zero-dimensional perovskite tetracesium lead hexabromide, after r2SCAN+rVV10 structural relaxation; HISS; calculated band gap: 5.03 eV [experiment: optical gap = 3.9 eV (Pb2+ A-band transition energy)]
Cu2Ga2SeS3 (space group C2), Ga on Cu's site, in the growth that favours it most; r2SCAN with HSE06 band edges (remark: further charges may be stable); formation energy with Fermi level at valence band top (charge +2): -0.39 eV; formation energy with Fermi level at valence band top (charge 0): 2.21 eV
Pm-3m ScAl3(100) on R3m GeTe(11-20); r2SCAN+rVV10 with HSE06 band edges (remark: this method failed a lab check: a barrier's change between two metals on one substrate); electron barrier: 0.48 eV
YIn3Te4 (space group R-3m); r2SCAN+rVV10; unscreened plasma energy of free electrons: 1.76 eV; least unscreened plasma energy over polarisations: 1.00 eV; lowest plasmon: 14.03 eV; sunlight absorbed by an opaque piece: 58 %; daylight through a 10 nm film: 31 %; width of hyperbolic range: 0.00 eV
lanthanum beryllium aluminum sulfide (La$_{3}$BeAlS$_{7}$) (space group P6$_{3}$), at a temperature of 600 K; r2SCAN; lattice thermal conductivity: 1.3 W/(m K); isotopically pure lattice thermal conductivity: 1.3 W/(m K); lattice thermal conductivity in 100 nm grains: 1.0 W/(m K); lattice thermal diffusivity: 0.71 mm²/s; isochoric heat capacity: 1.79 MJ/(m³ K); heat capacity weighted anharmonic linewidth percent of frequency: 5.5
Al$_{5}$Sb$_{3}$As$_{2}$ (space group Cm), ε$_{biax}$ = +0.75% in the (001) plane; PBEsol (remark: without LO-TO splitting); highest zone-center phonon frequency: 339 cm⁻¹
zirconium nickel bismuth antimonide (Zr$_{3}$Ni$_{4}$Bi$_{2}$Sb$_{2}$) (space group Fmm2), vanadium substitutional on Zr (site 2 of 2), 1-in-9 replacement; r2SCAN+rVV10; substitution energy: 2.23 eV
Ga$_{4}$Ge$_{4}$Te$_{3}$S (space group Pm); r2SCAN+rVV10; volume: 26.5 Å³ per atom
monolayer PbI$_{2}$/NbN(100); r2SCAN+rVV10 (remark: the sheet didn't stay whole); unrelaxed work of separation: 0.791 J/m²; spacing: 3.10 Å; work function of the contact: 3.25 eV; change of vacuum level on adding the sheet: 0.944 eV
Ba$_{2}$TbSbO$_{6}$ (space group Fm$\bar{3}$m), electron carriers; r2SCAN with spin–orbit coupling; highest power factor over relaxation time (300 K): 7.4 ×10¹⁰ W/(m K² s); highest power factor over relaxation time (600 K): 25 ×10¹⁰ W/(m K² s); highest power factor over relaxation time (900 K): 48 ×10¹⁰ W/(m K² s)
pyrite-type platinum diphosphide, P-site vacancy ($\mathrm{V_{P}}$); r2SCAN with HSE06 band edges; transition level above valence band (-2/-3): 1.44 eV; transition level below conduction band (-2/-3): 0.24 eV
Ir-Sn compound IrSn$_{2}$ (space group Fm$\bar{3}$m); BEEF-vdW; lattice constant a: 6.470 Å [experiment: a = 6.34 Å (fluorite, 298 K)]
NbO (space group Pm-3m), at 300 K; r2SCAN; frequency below which heat is carried (50%): 161 cm-1; frequency below which heat is carried (90%): 241 cm-1
Y2Ni2Te (space group P-6m2); PBEsol; density of states within about 0.2 eV of the Fermi level: 1.189 states/eV per atom
CoPaTe2 (space group P1); r2SCAN+rVV10; energy above hull: 101 meV/atom; cohesive energy: 4.90 eV/atom; density: 8.66 g/cm³; formation energy with spin-orbit coupling: -0.671 eV/atom
Pd3CuGa2 (space group Ibam); r2SCAN; quadrupole coupling size (Ga): 21.3 MHz; highest NQR line (Ga): 10.7 MHz